{"compound": "Ca₂VO₄", "space_group": "I-42d", "method": "r²SCAN+U and HSE06", "ε(0)": 9}
{"compound": "GaSbTeO6", "space_group": "P312", "method": "LDA", "remark": "doubtful: it relaxed to a cell whose proportions differ from the given one's by over 8%", "ε(0)": 16}
{"compound": "BiSbO₄ (bismuth antimonate)", "space_group": "Cm", "method": "r²SCAN+D3(BJ)", "ε(0)": 15, "observed": "BiSbO4 (C2/c): static permittivity = 19.3 (powder, microwave dielectric measurement)"}
{"compound": "CaAuF₅", "space_group": "P-1", "method": "PBEsol", "ε(0)": 6}
{"compound": "AgAlTe₂ (silver aluminum ditelluride)", "space_group": "Pmn2₁", "method": "r²SCAN and r²SCAN+rVV10", "ε(0)": 11}
{"compound": "Ho2HgO4", "space_group": "C2/m", "method": "r2SCAN", "ε(0)": 14}
{"compound": "ZnAlAsS", "space_group": "R3m", "method": "r2SCAN", "ε(0)": 10}
{"compound": "SrRhTeO₆", "space_group": "P312", "method": "r²SCAN and HSE06", "ε(0)": 10}